{"compound": "Co2NiBe2B", "space_group": "Cmcm", "system": "element: Ni", "method": "r²SCAN, harmonic", "zero-point energy by r2SCAN [meV per atom]": 68.2, "vibrational entropy at 298 K by r2SCAN [J/(mol K)]": 99.6, "mean frequency of Ni's vibrations by r2SCAN [cm⁻¹]": 236, "mean force constant of Ni by r2SCAN [N/m]": 222, "root-mean-square displacement of Ni along one axis at 0 K by r2SCAN [Å]": 0.0372, "root-mean-square displacement of Ni along one axis at 298 K by r2SCAN [Å]": 0.059}
{"compound": "gallium oxyhydroxide (GaO(OH))", "space_group": "No. 160", "method": "PET-MAD, harmonic (on a structure that the potential relaxed and DFT didn't)", "ratio of the lowest phonon gap's upper edge to its lower (1 if there is no gap) by a learned potential": 1.05, "zero-point energy by a learned potential [meV per atom]": 127.6, "vibrational entropy at 298 K by a learned potential [J/(mol K)]": 51.6, "harmonic heat capacity at 298 K by a learned potential [J/(mol K)]": 58.4, "experiment": "GaO(OH) (Pnma): standard entropy = 51.6 J/(mol K) (298.15 K, low-temperature heat capacity calorimetry)"}
{"compound": "rock-salt HfN", "space_group": "Fm-3m", "method": "DFT (PBEsol)", "mean linear thermal expansion coefficient at 300 K [10⁻⁶/K]": 6.060, "mean Grüneisen parameter at 300 K": 1.831, "heat capacity at constant pressure at 300 K [J/(mol K)]": 40.08, "entropy at 298.15 K [J/(mol K)]": 44.20, "experiment": "linear thermal expansion coefficient = 6.9 10⁻⁶/K (fcc), heat capacity = 40.4 J/(mol K), standard entropy = 45.66 J/(mol K) (298 K)"}
{"compound": "Zr3Ru3As2P", "space_group": "No. 189", "method": "a learned potential, harmonic, on a structure that the potential relaxed and DFT didn't", "ratio of the lowest phonon gap's upper edge to its lower (1 if there is no gap) by a learned potential": 1.09, "zero-point energy by a learned potential [meV per atom]": 35.6, "vibrational entropy at 298 K by a learned potential [J/(mol K)]": 272.7}
{"compound": "LiPd4InGe", "space_group": "No. 123", "system": "element: Li", "method": "a learned potential, harmonic, at constant volume, on a structure that the potential relaxed and DFT didn't", "harmonic heat capacity at 298 K by a learned potential [J/(mol K)]": 162.4}
{"compound": "Al5BN6", "space_group": "No. 157", "method": "PET-OMAD-S (machine-learned potential)", "mean linear thermal expansion coefficient at 300 K [10⁻⁶/K]": 3.132, "mean Grüneisen parameter at 300 K": 0.805, "heat capacity at constant pressure at 300 K [J/(mol K)]": 175.3, "entropy at 298.15 K [J/(mol K)]": 115.51}
{"compound": "MgRuGe", "space_group": "No. 62", "system": "element: Ge", "method": "a learned potential, harmonic, on a structure that the potential relaxed and DFT didn't", "ratio of the lowest phonon gap's upper edge to its lower (1 if there is no gap) by a learned potential": 1, "zero-point energy by a learned potential [meV per atom]": 34.9, "vibrational entropy at 298 K by a learned potential [J/(mol K)]": 92.1, "mean frequency of Ge's vibrations by a learned potential [cm⁻¹]": 189, "root-mean-square displacement of Ge along one axis at 298 K by a learned potential [Å]": 0.085}
{"compound": "BaHoNi2O5", "space_group": "No. 123", "method": "PBEsol, harmonic", "ratio of the lowest phonon gap's upper edge to its lower (1 if there is no gap) by PBEsol": 1, "zero-point energy by PBEsol [meV per atom]": 54.2, "vibrational entropy at 298 K by PBEsol [J/(mol K)]": 203.4}
{"compound": "cesium hexachlorotantalate(V) (CsTaCl6)", "space_group": "No. 186", "method": "a learned potential, harmonic, at constant volume, on a structure that the potential relaxed and DFT didn't", "harmonic heat capacity at 298 K by a learned potential [J/(mol K)]": 186.4}
{"compound": "Ba2AuCdPb6", "space_group": "Amm2", "system": "element: Ba", "method": "a learned potential, harmonic, at constant volume, on a structure that the potential relaxed and DFT didn't", "harmonic heat capacity at 298 K by a learned potential [J/(mol K)]": 247}
{"compound": "Mg4Ni6SiP", "space_group": "No. 166", "method": "PBEsol, quasi-harmonic to first order, at constant pressure", "heat capacity at constant pressure at 300 K by PBEsol [J/(mol K)]": 278}
{"compound": "strontium zinc oxide (SrZnO2)", "space_group": "No. 62", "method": "r²SCAN, quasi-harmonic to first order, at constant pressure, with the electrons' part, if any", "heat capacity at constant pressure at 300 K by r2SCAN [J/(mol K)]": 86.4}
{"compound": "SrCd2Si2", "space_group": "No. 139", "method": "PET-OMAD-S (machine-learned potential)", "lowest optical phonon at the zone centre (negative if imaginary) [cm⁻¹]": 52.19, "mean linear thermal expansion coefficient at 300 K [10⁻⁶/K]": 22.62, "mean Grüneisen parameter at 300 K": 2.263, "heat capacity at constant pressure at 300 K [J/(mol K)]": 123.00, "entropy at 298.15 K [J/(mol K)]": 190.30}
{"compound": "PbCdS2", "space_group": "R-3m", "method": "PBEsol, harmonic, at constant volume", "harmonic heat capacity at 298 K by PBEsol [J/(mol K)]": 96.0}
{"compound": "ThBN", "space_group": "Cmcm", "system": "element: B", "method": "PET-MAD, harmonic, on a structure that the potential relaxed and DFT didn't", "ratio of the lowest phonon gap's upper edge to its lower (1 if there is no gap) by a learned potential": 1.75, "zero-point energy by a learned potential [meV per atom]": 71.7, "vibrational entropy at 298 K by a learned potential [J/(mol K)]": 59.7, "mean frequency of B's vibrations by a learned potential [cm⁻¹]": 573, "mean force constant of B by a learned potential [N/m]": 236, "root-mean-square displacement of B along one axis at 0 K by a learned potential [Å]": 0.0558}
{"compound": "rock-salt lead(II) telluride (PbTe)", "method": "DFT (PBEsol)", "mean linear thermal expansion coefficient at 300 K [10⁻⁶/K]": 18.16, "mean Grüneisen parameter at 300 K": 1.998, "heat capacity at constant pressure at 300 K [J/(mol K)]": 50.98, "entropy at 298.15 K [J/(mol K)]": 108.54, "experiment": "linear thermal expansion coefficient = 19.8 10⁻⁶/K (cubic, 300 K), Grüneisen parameter = 2.03 (rocksalt, X-ray diffraction), heat capacity = 50.7 J/(mol K) (NaCl type, 300 K), standard entropy = 110 J/(mol K) (298.15 K, evaluated compilation)"}
{"compound": "Zr", "space_group": "Fm-3m", "method": "DFT (PBEsol)", "mean linear thermal expansion coefficient at 300 K [10⁻⁶/K]": 7.409, "mean Grüneisen parameter at 300 K": 1.129, "heat capacity at constant pressure at 300 K [J/(mol K)]": 25.47, "entropy at 298.15 K [J/(mol K)]": 43.20, "experiment": "Zr (P63/mmc): linear thermal expansion coefficient = 5.85 10⁻⁶/K (298 K, commercial purity), standard entropy = 9.2 cal/(mol K) (298 K); Zr (hcp, P63/mmc): Grüneisen parameter = 0.9 (293 K); Zr (α, P63/mmc): heat capacity = 6.06 cal/(mol K) (298 K)"}
{"compound": "V2O(PO4)2F2", "space_group": "No. 107", "method": "r²SCAN+U, harmonic", "ratio of the lowest phonon gap's upper edge to its lower (1 if there is no gap) by r2SCAN+U": 1.04, "zero-point energy by r2SCAN+U [meV per atom]": 88.8, "vibrational entropy at 298 K by r2SCAN+U [J/(mol K)]": 255, "harmonic heat capacity at 298 K by r2SCAN+U [J/(mol K)]": 248}
{"compound": "SrV3S6", "space_group": "No. 12", "system": "double counting: fixed, kelvin: 600", "method": "PBEsol+DMFT at 600 K with a fixed double counting", "magnetic ions' share of the states at the poorer edge of the gap by DMFT, taken as 0 if there is no gap or a wide band sets it [%]": 0.0, "electronic heat capacity coefficient by DMFT [mJ/(mol K²)]": 97}
{"compound": "Rb2SeBr2Cl4", "space_group": "No. 139", "method": "PBEsol, harmonic", "vibrational entropy at 298 K by PBEsol [J/(mol K)]": 423.9, "lowest phonon among the waves that double the cell (negative if imaginary) by PBEsol [cm⁻¹]": 26, "highest phonon at Γ without the LO shift by PBEsol [cm⁻¹]": 268, "mean phonon frequency by PBEsol [cm⁻¹]": 112, "zero-point energy by PBEsol [meV per atom]": 20.9, "ratio of the lowest phonon gap's upper edge to its lower (1 if there is no gap) by PBEsol": 1.22}
{"compound": "RbTlP2Se6", "space_group": "No. 44", "system": "element: Tl", "method": "a learned potential, harmonic, on a structure that the potential relaxed and DFT didn't", "ratio of the lowest phonon gap's upper edge to its lower (1 if there is no gap) by a learned potential": 1.2, "zero-point energy by a learned potential [meV per atom]": 30.2, "vibrational entropy at 298 K by a learned potential [J/(mol K)]": 427, "mean frequency of Tl's vibrations by a learned potential [cm⁻¹]": 36}
{"compound": "LaP3O9", "space_group": "P21/c", "method": "a learned potential, harmonic, at constant volume, on a structure that the potential relaxed and DFT didn't", "harmonic heat capacity at 298 K by a learned potential [J/(mol K)]": 203}
{"compound": "rock-salt barium sulphide (BaS)", "space_group": "No. 225", "method": "DFT (PBEsol)", "mean linear thermal expansion coefficient at 300 K [10⁻⁶/K]": 12.94, "mean Grüneisen parameter at 300 K": 1.438, "heat capacity at constant pressure at 300 K [J/(mol K)]": 48.86, "entropy at 298.15 K [J/(mol K)]": 78.82, "experiment": "linear thermal expansion coefficient = 12 10⁻⁶/K (cubic, 298 to 1273 K), heat capacity = 49.4 J/(mol K) (298.15 K, evaluated compilation), standard entropy = 78.24 J/(mol K) (298 K)"}
{"compound": "calcia (CaO)", "system": "at 12 GPa", "method": "DFT (PBEsol)", "mean linear thermal expansion coefficient at 300 K [10⁻⁶/K]": 7.285, "mean Grüneisen parameter at 300 K": 1.352, "heat capacity at constant pressure at 300 K [J/(mol K)]": 40.66, "entropy at 298.15 K [J/(mol K)]": 35.08, "experiment": "CaO (Fm-3m) at ambient pressure: linear thermal expansion coefficient = 13 10⁻⁶/K (mean value up to 1200 C), Grüneisen parameter = 1.31, heat capacity = 42.8 J/(mol K), standard entropy = 39.75 J/(mol K)"}
{"compound": "lithium arsenide (Li3As)", "space_group": "No. 194", "method": "DFT (PBEsol)", "lowest optical phonon at the zone centre (negative if imaginary) [cm⁻¹]": 83.55, "mean linear thermal expansion coefficient at 300 K [10⁻⁶/K]": 21.88, "thermal expansion coefficient across the c axis at 300 K [10⁻⁶/K]": 24.61, "thermal expansion coefficient along the c axis at 300 K [10⁻⁶/K]": 16.42, "mean Grüneisen parameter at 300 K": 1.063, "heat capacity at constant pressure at 300 K [J/(mol K)]": 86.96}
{"compound": "AlBN2", "space_group": "P-4m2", "method": "DFT (PBEsol)", "mean linear thermal expansion coefficient at 300 K [10⁻⁶/K]": 3.323, "mean Grüneisen parameter at 300 K": 1.001, "heat capacity at constant pressure at 300 K [J/(mol K)]": 51.84, "entropy at 298.15 K [J/(mol K)]": 29.852}
{"compound": "CdZnSe2", "space_group": "No. 156", "method": "DFT (PBEsol)", "lowest optical phonon at the zone centre (negative if imaginary) [cm⁻¹]": 38.91, "mean linear thermal expansion coefficient at 300 K [10⁻⁶/K]": 5.424, "thermal expansion coefficient across the c axis at 300 K [10⁻⁶/K]": 6.332, "thermal expansion coefficient along the c axis at 300 K [10⁻⁶/K]": 3.608, "mean Grüneisen parameter at 300 K": 0.584, "heat capacity at constant pressure at 300 K [J/(mol K)]": 95.84}
{"compound": "zinc telluride (ZnTe)", "system": "at 1.5 GPa", "method": "DFT (PBEsol)", "heat capacity at constant pressure at 300 K [J/(mol K)]": 48.12, "entropy at 298.15 K [J/(mol K)]": 80.90, "experiment": "ZnTe (F-43m) at ambient pressure: heat capacity = 11.9 cal/(mol K), standard entropy = 81.94 J/(mol K) (298.15 K, adiabatic calorimetry)"}
{"compound": "aluminum antimonide (AlSb)", "method": "DFT (PBEsol)", "mean linear thermal expansion coefficient at 300 K [10⁻⁶/K]": 3.815, "mean Grüneisen parameter at 300 K": 0.478, "heat capacity at constant pressure at 300 K [J/(mol K)]": 45.64, "entropy at 298.15 K [J/(mol K)]": 66.68, "experiment": "linear thermal expansion coefficient = 4.2 10⁻⁶/K (sphalerite, 300 K), Grüneisen parameter = 0.6 (high-temperature value, thermal expansion), heat capacity = 48.4 J/(mol K) (zincblende), standard entropy = 63 J/(mol K) (zincblende, 298 K)"}
{"compound": "KLaCo4P4", "space_group": "P4/mmm", "method": "PET-OMat, quasi-harmonic to first order, at constant pressure (on a structure that the potential relaxed and DFT didn't)", "heat capacity at constant pressure at 300 K by a learned potential [J/(mol K)]": 224}
{"compound": "RbNaCdTe2", "space_group": "No. 119", "system": "element: Rb", "method": "a learned potential, harmonic, on a structure that the potential relaxed and DFT didn't", "ratio of the lowest phonon gap's upper edge to its lower (1 if there is no gap) by a learned potential": 1.54, "zero-point energy by a learned potential [meV per atom]": 18.9, "vibrational entropy at 298 K by a learned potential [J/(mol K)]": 238.5, "mean frequency of Rb's vibrations by a learned potential [cm⁻¹]": 52, "root-mean-square displacement of Rb along one axis at 298 K by a learned potential [Å]": 0.195}
{"compound": "CaAl2Si2-type BaCd2As2", "method": "DFT (PBEsol)", "entropy at 298.15 K [J/(mol K)]": 214.45}